First-principles data

[MEAM (force field)] titanium nitride: volume = 9.5 Å³ per atom; vs experimental value: volume = 9.51 Å³/atom (diffraction)
[EAM (force field)] Cu [Fm-3m], at 4.5 GPa: volume = 11.4 Å³ per atom; vs experimental value: Cu (Fm-3m) at ambient pressure: volume = 11.79 Å³/atom (293 K, diffraction)
[DFT (r2SCAN)] YLa [R-3m]: volume = 35.3 Å³ per atom
[PET-MAD-S 1.6 (machine-learned potential)] WHfC [P3m1]: volume = 13.8 Å³ per atom
[DFT (r2SCAN)] Al2CaH2 [P6/mmm]: volume = 14.0 Å³ per atom
[DFT (r2SCAN)] ZnCdS2 [P-4m2]: volume = 22.3 Å³ per atom
[vdW-DF-cx] Pb2SrCl6 [P31m]: volume = 25.1 Å³ per atom
[DFT (r2SCAN)] Ir2Tc [P2/m]: volume = 14.2 Å³ per atom
[r2SCAN+U] TiMn4O8 [C2/m]: volume = 10.8 Å³ per atom
[DFT (r2SCAN)] Chevrel-phase Mo6LaSe8: volume = 21.3 Å³ per atom
[DFT-PBE] Mn3CuCsS4 [Ima2]: volume = 26.0 Å³ per atom
[DFT (r2SCAN)] gallium phosphate [I-4]: volume = 14.9 Å³ per atom; vs experimental value: GaPO4 (P3121): volume = 12.60 Å³/atom (173 K, diffraction)
[DFT (r2SCAN)] Zn2PtTi [F-43m]: volume = 14.5 Å³ per atom
[HSE06+D3] UTeO6 [P2_1/c]: volume = 15.7 Å³ per atom
[DFT (r2SCAN)] PdSn2 [I4/mcm]: volume = 21.1 Å³ per atom; vs experimental value: PdSn2 (I41/acd): volume = 21.37 Å³/atom (diffraction)
[DFT-PBE] Sn3Sc4Li [P-31m]: volume = 22.9 Å³ per atom
[DFT (r2SCAN)] Ag2Nb4O11 [Cmm2]: volume = 13.2 Å³ per atom; vs experimental value: Ag2Nb4O11 (Cc): volume = 12.12 Å³/atom (diffraction)
[DFT (r2SCAN)] ZnSr2Si [R3m]: volume = 32.6 Å³ per atom
[DFT (r2SCAN)] MgAcSi [P6_3/mmc]: volume = 27.5 Å³ per atom
[DFT (r2SCAN)] AlMnY [Imma]: volume = 20.1 Å³ per atom
[DFT-PBE] Lu2CoAl2 [Immm]: volume = 19.6 Å³ per atom
[DFT (r2SCAN)] CuYSe2 [P3m1]: volume = 23.1 Å³ per atom
[DFT (r2SCAN)] AuLaGe [P6_3mc], +1.5% (0001) biaxial strain: volume = 24.2 Å³ per atom; vs experimental value: unstrained AuLaGe (P63mc): volume = 23.45 Å³/atom (diffraction)
[DFT (r2SCAN)] TaMo2N3 [P-62m]: volume = 10.3 Å³ per atom